Q: What does r2SCAN+rVV10 give for Li2Pd3B (P4332)?
A: The lattice constant a is 6.749 Å.
As measured, it has a = 6.753 Å.

Task: estimate the B3LYP result for IrGe (Pnma).
Answer: lattice constant a 5.642 Å, lattice constant b 3.611 Å and lattice constant c 6.414 Å
Measurements on it find a = 5.605, b = 3.484, c = 6.296 Å (orthorhombic MnP-type, Pnma setting, single crystal X-ray diffraction, on the paper's own axes).

Q: What does DFT-r2SCAN give for BFN (Ba₂FeNbO₆) (Fm3̄m) (remark: not the ground state)?
A: The lattice constant a is 8.114 Å, the density is 6.459 g/cm³ and the mean distance to the nearest neighbour is 2.180 Å.

Task: estimate the DFT-PBEsol result for PtNi7 (Cmmm) (+1.6% biaxial strain in the (001) plane).
Answer: lattice constant a 5.088 Å, lattice constant b 10.16 Å, lattice constant c 3.457 Å, density 11.27 g/cm³, mean distance to the nearest neighbour 2.464 Å and shortest distance from Ni to its first shell of neighbours 2.447 Å

Task: estimate the DFT-r2SCAN result for KNa2Sc3Se6 (Cm).
Answer: lattice constant a 6.815 Å, lattice constant b 11.80 Å, lattice constant c 7.647 Å, density 3.923 g/cm³, mean distance to the nearest neighbour 2.797 Å and β of the conventional cell 107.3 °

Task: estimate the LAK result for neodymium hexaboride (NdB₆) (Pm3̄m).
Answer: lattice constant a 4.144 Å
In the lab, NdB6 (Pm-3m) shows a = 4.128 Å (cubic).

Q: What does DFT-PBE give for zinc blende gallium(III) nitride?
A: The lattice constant a is 4.548 Å.
Experiment gives it a = 4.5 Å (cubic).

Task: estimate the DFT-r2SCAN result for HfCuAl₂ (P4/mmm).
Answer: lattice constant a 4.004 Å and lattice constant c 3.950 Å

Task: estimate the DFT-HSE06 result for Ca2BiNbO6 (C2/m).
Answer: lattice constant a 9.885 Å, lattice constant b 5.850 Å, lattice constant c 5.754 Å, density 5.725 g/cm³, mean distance to the nearest neighbour 2.087 Å and β of the conventional cell 123.6 °

Task: estimate the MS2 result for CsBi₃Se₅ (Pnma).
Answer: lattice constant a 22.977 Å, lattice constant b 4.158 Å and lattice constant c 12.396 Å
In the lab, CsBi3Se5 (Pnma) shows a = 22.74, b = 4.171, c = 12.472 Å (293 K, diffraction, on the paper's own axes).

Task: estimate the DFT-r2SCAN result for Ga2Al2N3P (P3m1).
Answer: lattice constant a 3.297 Å, lattice constant c 10.85 Å, density 4.332 g/cm³, mean distance to the nearest neighbour 1.963 Å, shortest distance from Ga to its first shell of neighbours 1.966 Å and longest distance from Ga to its first shell of neighbours 2.197 Å

Q: What does DFT-r2SCAN give for TiHf₄NbC₆ (P3m1)?
A: The lattice constant a is 3.229 Å and the lattice constant c is 15.79 Å.

Task: estimate the DFT-r2SCAN result for La₆RuPt₂Pd (R3).
Answer: lattice constant a 7.252 Å and lattice constant c 20.22 Å

Task: estimate the DFT-HSE06 result for Ag2GeS3 (Cmc21).
Answer: lattice constant a 11.95 Å, lattice constant b 7.057 Å, lattice constant c 6.439 Å, density 4.705 g/cm³, mean distance to the nearest neighbour 2.311 Å and shortest distance from Ag to its first shell of neighbours 2.538 Å
Measurements on it find a = 11.79, b = 7.075, c = 6.342 Å (powder XRD refinement, on the paper's own axes) and a density of 4.828 g/cm³ (orthorhombic, calculated from lattice parameters, X-ray).

Q: What does DFT-PBE give for rock salt tin monotelluride (Fm3̄m)?
A: The lattice constant a is 6.409 Å.
As measured, SnTe (Fm-3m) has a = 6.313 Å (300 K).

Q: What does DFT-PBEsol give for MnCoNi₆ (Pmm2) (+1.5% uniaxial deformation along [001])?
A: The lattice constant a is 3.998 Å, the lattice constant b is 4.907 Å, the lattice constant c is 4.353 Å, the density is 9.063 g/cm³, the mean distance to the nearest neighbour is 2.430 Å and the shortest distance from Co to its first shell of neighbours is 2.443 Å.

Q: What does DFT-PBEsol give for strontium boride (SrB₆) (Pm3̄m)?
A: The lattice constant a is 4.172 Å.
Experimentally, SrB6 (Pm-3m) has a = 4.2 Å (CaB6 type (D21)).

Task: estimate the DFT-r2SCAN result for substitutional Ga on the Fe site in L12 Ni₃Fe (Pm3̄m) (site fraction 1/8).
Answer: lattice constant a 3.516 Å, mean distance from the doped site to its 12 nearest neighbours 2.508 Å and change in volume per atom 0.217 %

Q: What does DFT (LDA) give for C14 LaOs₂?
A: The lattice constant a is 5.282 Å and the lattice constant c is 9.106 Å.
When it is measured, a = 5.419, c = 9.083 Å (MgZn2 type (C14)).

Q: What does r2SCAN+D3(BJ) give for C₂₆H₁₆O₂ (P2₁/c) ((010) in-plane biaxial strain of +1%)?
A: The lattice constant a is 17.82 Å, the lattice constant b is 7.306 Å, the lattice constant c is 6.616 Å, the density is 1.405 g/cm³, the mean distance to the nearest neighbour is 1.164 Å and the shortest distance from C to its first shell of neighbours is 1.077 Å.
As measured, C26H16O2 (P21/c) has a = 17.914, b = 7.661, c = 6.658 Å (single crystal, 296 K, single-crystal X-ray diffraction, on the paper's own axes).

Q: What does r2SCAN+D3(BJ) give for NbS₂H (R3m)?
A: The lattice constant a is 3.324 Å, the lattice constant c is 18.78 Å, the density is 4.383 g/cm³ and the mean distance to the nearest neighbour is 2.218 Å.

Q: What does DFT-r2SCAN give for Sc₄AsSe₃ (Cmmm)?
A: The lattice constant a is 7.766 Å, the lattice constant b is 10.96 Å, the lattice constant c is 3.863 Å, the density is 4.965 g/cm³, the mean distance to the nearest neighbour is 2.700 Å and the shortest distance from Se to its first shell of neighbours is 2.740 Å.

Task: estimate the DFT-r2SCAN result for BaPtGe₂ (R3̄m).
Answer: lattice constant a 4.279 Å, lattice constant c 17.89 Å, density 8.385 g/cm³ and mean distance to the nearest neighbour 2.770 Å

Task: estimate the DFT-r2SCAN result for substitutional Cd on the Hg site (site 2 of 4) in Hg₄BiS₂Cl₅ (P2₁) (site fraction 1/8).
Answer: lattice constant a 8.096 Å, lattice constant b 10.67 Å, lattice constant c 8.852 Å, mean distance from the doped site to its 2 nearest neighbours 2.515 Å and change in volume per atom 0.014 %